DFT results

Crystal; Space group; System; Theory; Remark; Result; observed
orthorhombic Al2CuIr2ZnZr3; Amm2, #38; -; DFT-r2SCAN; -; bulk resistivity times mean free path along the axis where the product is largest 59.9 ×10⁻¹⁶ Ω m²; -
orthorhombic BSc4Se3; Cmmm, #65; -; DFT-r2SCAN; -; bulk modulus B0 91 GPa; -
tetragonal VCr3Ir4 intermetallic; I4/mmm, #139; -; r2SCAN + SOC; -; "m_orb(V) for M ∥ c 0.075 μ_B; V orbital magnetic moment (spin quantization axis along a) 0.028 μ_B"; -
zinc-blende manganese sulfide; -; -; optB86b-vdW; -; mean atomic volume 20.1 Å³/atom; volume = 21.95 Å³/atom (diffraction)
K2PbCoCl6; P-1; -; DFT-HSE06; -; maximum absolute site-projected moment within Co spheres 2.69 μ_B; -
In3Al2GaN5As; Cm; -0.5% uniaxial strain along [010]; MACE-MPA-0 (machine-learned potential); -; mean atomic volume 14.9 Å³/atom; -
GaAs0.125P0.625Sb0.25/Ge interface grown on Ge(110); -; -; HSE06 + SOC; this method failed a lab check: barrier for electrons; band offset CBM(Ge) − CBM(GaAs0.125P0.625Sb0.25) -0.353 eV; -
tetragonal calcium titanium iridium silicide (Ca2TiIr4Si3); P-4m2, #115; -; DFT-r2SCAN; -; "principal EFG component Vzz at the Ca site 0.96 ×10²¹ V/m²; EFG asymmetry parameter η at the Ca site 0.15; Ca quadrupolar coupling constant CQ (absolute value) 0.947 MHz; highest-frequency Ca NQR line 0.203 MHz; principal EFG component Vzz at the Ti site 0.84 ×10²¹ V/m²; EFG asymmetry parameter η at the Ti site 0.00"; -
monoclinic manganese tin sulfide (Mn2SnS6); C2/m, #12; -; r2SCAN+rVV10; -; "11 component of the elastic stiffness tensor in Voigt notation 35.7 GPa; 12 component of the elastic stiffness tensor in Voigt notation 14.9 GPa; 13 component of the elastic stiffness tensor in Voigt notation 36.8 GPa; 22 component of the elastic stiffness tensor in Voigt notation 147 GPa; 23 component of the elastic stiffness tensor in Voigt notation 30.1 GPa; 33 component of the elastic stiffness tensor in Voigt notation 93.5 GPa"; -
orthorhombic ScPdGa intermetallic; Pnma, #62; (100) facet, outermost layer Sc, subsurface Sc and, on the other side, outermost layer Ga, subsurface Pd; DFT-r2SCAN; -; "mean surface energy γ 1.47 J m⁻²; mean direction-averaged surface stress (tensile positive) 1.1 N/m"; -
cubic vanadium tin arsenide (V6SnAs); Pm-3, #200; -; DFT-r2SCAN; -; mean atomic volume 14.0 Å³/atom; -
CaPtCuGa2; P4/nmm; -; DFT-r2SCAN; -; "color coordinate L* 84; CIELAB a* 5; yellowness (b*) -1; chroma C* 5"; -
tetragonal MoPdPt14 intermetallic; P4/mmm, #123; -; DFT-r2SCAN; -; "ε2^inter(3 eV) 11; ε2^inter(5 eV) 4.9"; -
tetragonal Nb4W3Cr intermetallic; P4/mmm, #123; -; DFT-r2SCAN; -; "Drude plasma energy ħΩ_p 6.72 eV; Fermi-surface rms average of vF 6.44 ×10⁵ m/s; ρ0 × λ 7.65 ×10⁻¹⁶ Ω m²; smallest intraband plasma frequency 5.63 eV; maximum plasma frequency 7.20 eV; ρλ along the most favorable axis 6.59 ×10⁻¹⁶ Ω m²"; -
tetragonal Nb3Ru4Zn intermetallic; I4/mmm, #139; -; DFT-r2SCAN; -; bulk modulus B0 245 GPa; -
rhombohedral silver lithium strontium phosphide (Ag2Li2SrP2); R-3m, #166; -; DFT-PBEsol; doubtful: the gap is so narrow that the bands may be inverted; me* 0.33 m_0; -
cubic HfAgAuIn intermetallic; F-43m, #216; -; DFT-r2SCAN; -; "unscreened Drude plasma energy 5.25 eV; ħω of the lowest plasmon 12.42 eV; onset of interband transitions 0.40 eV; opaque-surface solar absorptance α_sol 45 %; visible light transmission (VLT) through a 10 nm film 21 %; average interband dielectric loss factor ε″ over the 800–2500 nm band 16"; -
rhombohedral palladium platinum hydride (PdPtH6); R-3, #148; +0.8% biaxial strain parallel to (10-10); SevenNet-l3i5 (machine-learned potential); -; "E_strained − E_unstrained 0.149 meV/atom; avg. in-plane stress (+ = tension) 0.387 GPa"; -
rhombohedral sodium ytterbium selenide (NaYbSe2); R-3m, #166; -; DFT-r2SCAN; -; ΔHf -1.76 eV/atom; -
orthorhombic lanthanum yttrium scandium oxide (LaYSc2O6); Pmn2_1, #31; -; HISS+SOC; -; me* 2.07 m_0; -
orthorhombic cesium gold tin sulfide (Cs2Au2SnS4); Fddd, #70; -; r2SCAN+rVV10; -; total magnetic moment per atom 0.00 μ_B/atom; -
monoclinic lanthanum aluminum titanium oxide (LaAlTiO5); C2/c, #15; -; DFT-HSE06; -; "computed minimum direct band gap 5.243 eV; optical transition energy (median) 10.07 eV"; -
tetragonal scandium hafnium titanium arsenide (ScHfTi2As2); I4mm, #107; -; DFT-r2SCAN; -; "d ln M/d ln V 1.72; B 130 GPa"; -
CaMgIn; I4/mmm; -; PET-OMat-S (machine-learned potential); without LO-TO splitting; top zone-centre optical mode 222 cm-1; -